First-principles data

AuCs5Se2 in I4/mcm, #140
functional: r2SCAN+rVV10
cell volume per atom: 40.4 A^3/atom

Al4AgIrSr2 in Amm2, #38
functional: DFT-r2SCAN
cell volume per atom: 22.9 A^3/atom

Hf3GeO8 in I-42m
functional: DFT-r2SCAN
cell volume per atom: 10.8 A^3/atom

La3Al in Pm-3m
functional: AM05
cell volume per atom: 29.3 A^3/atom

Co2UGe2 in I4/mmm, #139, (001) plane strained biaxially by +0.8%
functional: SevenNet-l3i5 (machine-learned potential)
cell volume per atom: 15.9 A^3/atom
experiment: unstrained Co2UGe2 (I4/mmm): volume = 15.81 Å³/atom (diffraction)

Ge2H4O2SSe in Pc, #7
functional: PET-OMAD-S+D3(BJ) (machine-learned potential)
cell volume per atom: 13.3 A^3/atom

W2Y2O9 in Pbcn, #60
functional: DFT-r2SCAN
cell volume per atom: 13.0 A^3/atom

In4CuSb4S in R3m, #160
functional: DFT-PBEsol
cell volume per atom: 30.8 A^3/atom

Cd2PbSe2Te in P3m1, #156
functional: DFT-r2SCAN
cell volume per atom: 26.7 A^3/atom

Mg2Rh2Si in P4/mbm
functional: MACE-MPA-0 (machine-learned potential)
cell volume per atom: 16.1 A^3/atom

Li2MgCl4 in Cmmm
functional: TM
cell volume per atom: 18.6 A^3/atom

In8Mg in I4/mmm, #139
functional: DFT (LDA)
cell volume per atom: 23.9 A^3/atom

MnMgTl2Br6 in P2_1/c, #14
functional: r2SCAN+U+rVV10
cell volume per atom: 28.6 A^3/atom

Cu3GeS4 in I-42m, #121
functional: DFT-r2SCAN
cell volume per atom: 18.0 A^3/atom
experiment: Cu3GeS4 (C2/c): volume = 28.57 Å³/atom (296 K, diffraction)

PbZrBaO5 in C2/c, #15
functional: DFT-r2SCAN
cell volume per atom: 16.7 A^3/atom

Zr4C3O in Cmmm, #65
functional: DFT-PBEsol
cell volume per atom: 12.5 A^3/atom

GaYGe2 in P4/mmm, #123
functional: DFT-r2SCAN
cell volume per atom: 19.6 A^3/atom

ReGa in P213
functional: DFT (LDA)
cell volume per atom: 14.2 A^3/atom

Sn2Cu2ZrY in P-6m2, #187
functional: DFT-HSE06
cell volume per atom: 20.3 A^3/atom

SnAgBa in P6_3/mmc, #194
functional: SOGGA
cell volume per atom: 30.9 A^3/atom

Nb5N4 in P31m
functional: DFT-r2SCAN
cell volume per atom: 11.7 A^3/atom

NiIrMo2 in I4/mmm, #139
functional: optPBE-vdW
cell volume per atom: 14.3 A^3/atom

Cr3Si-type AlMo3, (111) plane strained biaxially by +1.5%
functional: CHGNet 0.3.0 (machine-learned potential)
cell volume per atom: 15.7 A^3/atom

Mn4YSi2 in Cmmm, #65
functional: DFT-r2SCAN
cell volume per atom: 15.6 A^3/atom